Calculated properties

| Formula | Symmetry | experimental value | Method | Result |
|---|---|---|---|---|
| magnesium vanadium oxide (MgV6O15) | P1, no. 1 | - | r²SCAN+U | energy of formation -2.40 eV per atom |
| anti-CdI2-type Ta2C | - | volume 13.77 Å³/atom (293 K, diffraction) | r2SCAN | volume 13.8 Å³ per atom |